compound, symmetry, system, method, remark, result, experimental value
KCaBe2(BO3)2F, P-31c, -, hybrid DFT (HSE06), -, computed direct band gap 7.26 eV; bandgap calculated with spin–orbit coupling (SOC) 7.13 eV, -
KLi2NpI6, R3, -, hybrid DFT (HSE06), -, computed direct band gap 3.60 eV, -
LiAlOS, Pmc21, -, hybrid DFT (HSE06), -, computed direct band gap 5.79 eV; bandgap calculated with spin–orbit coupling (SOC) 5.14 eV, -
La2CeYTi2O10, Pm, -, hybrid DFT (HSE06), -, computed direct band gap 2.88 eV, -
Be3SiB2, P42/nmc, -, hybrid DFT (HSE06), -, computed direct band gap 0.35 eV, -
Eu2H2BrCl, P4mm, -, hybrid DFT (HSE06), -, computed direct band gap 2.47 eV, -
Cs2CuPdO4, Amm2, -, hybrid DFT (HSE06), -, computed direct band gap 1.60 eV, -
Na3TlCl6, C2, -, hybrid DFT (HSE06), -, computed direct band gap 3.87 eV; bandgap calculated with spin–orbit coupling (SOC) 3.71 eV; computed direct band gap with SOC 3.86 eV, -
layered perovskite distrontium titanate, -, r²SCAN-relaxed geometry, PBE0, -, computed direct band gap 4.44 eV, -
CdMnCl4, R-3m, -, r2SCAN+U+rVV10, -, computed direct band gap 3.69 eV, -
Ba4Ga2O7, P21/c, -, hybrid DFT (HSE06), -, computed direct band gap 4.97 eV; crystal density 5.76 g/cm³; formation energy with respect to competing phases -29 meV per atom, -
VICl, C2/m, -, hybrid DFT (HSE06), -, computed direct band gap 3.74 eV; bandgap calculated with spin–orbit coupling (SOC) 3.73 eV, -
BaSnGeAs2, P42mc, -, hybrid DFT (HSE06), -, computed direct band gap 1.02 eV; crystal density 5.43 g/cm³; formation energy with respect to competing phases 3 meV per atom, -
Na3MnCr2S6, C2/m, -, hybrid DFT (HSE06), -, computed direct band gap 0.93 eV, -
GaV3O6F2, Pmm2, -, r2SCAN+U, -, computed direct band gap 0.86 eV, -
half-Heusler TiPtSn, -, -, hybrid DFT (HSE06), -, computed direct band gap 2.20 eV, -
Ba3CaSn2O6, P-3m1, -, hybrid DFT (HSE06), -, computed direct band gap 2.88 eV; bandgap calculated with spin–orbit coupling (SOC) 2.57 eV; computed direct band gap with SOC 2.85 eV, -
RbPSe6, Pca21, -, vdW-DF3-opt2, -, computed direct band gap 1.63 eV, -
Rb2NaDyF6, Fm-3m, -, hybrid DFT (HSE06), 4f levels left out, computed direct band gap 8.81 eV, -
SiClF3, Cmc21, -, hybrid DFT (HSE06), -, computed direct band gap 8.04 eV, -
NaIn2VF6, R-3m, -, hybrid DFT (HSE06), -, computed direct band gap 3.40 eV, -
Ba(H2PO2)2, Ccce, -, hybrid DFT (HSE06), -, computed direct band gap 6.78 eV; bandgap calculated with spin–orbit coupling (SOC) 6.58 eV, -
C12H16CdK2N12O16, C2/m, -, r2SCAN+rVV10, -, computed direct band gap 5.08 eV, -
zinc monoarsenide, Pbca, -, hybrid DFT (HSE06), -, computed direct band gap 1.39 eV; bandgap calculated with spin–orbit coupling (SOC) 0.90 eV, band gap 0.9 eV (diffuse reflectance)